Ba2MgSnS5 (Cmc21, No. 36), at 300 K by r2SCAN+rVV10 → cubic-to-harmonic force ratio in percent at classical thermal displacements 20, four-phonon percentage of the total scattering rate of heat-carrying phonons 14, coherence contribution to lattice thermal conductivity in percent 18
CBr2Se4 (Pna21, No. 33), at 1 GPa by r2SCAN+D3(BJ) → cell parameter a 20.56 Å, lattice constant b 4.020 Å, cell parameter along the c axis 8.577 Å, D_calc 4.569 g/cm3, average distance from each atom to its closest neighbor 2.123 Å, min. C–1NN distance 1.833 Å [expt.: CBr2Se4 (Pna21): a = 21.169, b = 4.176, c = 8.496 Å (diffraction, on the paper's own axes)]